Computed values

Ba4Sn3GeO12 (space group P1); DD-RSH-CAM; computed band gap: 5.90 eV
HfNiGe (space group Pnma), (010) slab, thickness t = 5.7 Å; DFT-LDA; computed band gap: 0.00 eV
β-TeO$_{2}$; HSE06 hybrid DFT; computed band gap: 3.80 eV; vs measured: optical gap 3.7 eV (optical absorption)
Rb$_{2}$NaBi (space group P6$_{3}$/mmc); HSE06 hybrid DFT; computed band gap: 0.32 eV
Li2Ba6Ti16O39 (space group C2/m); r2SCANh; computed band gap: 3.78 eV
NiAuAgIn$_{2}$ (space group P3m1); r2SCAN meta-GGA; computed band gap: 0.00 eV
MgW$_{2}$MoN$_{6}$ (space group P6$_{3}$/mmc); HSE06 hybrid DFT; computed band gap: 1.55 eV
(N$_{2}$)(AsF$_{5}$) (space group P1); r2SCAN+rVV10; computed band gap: 6.37 eV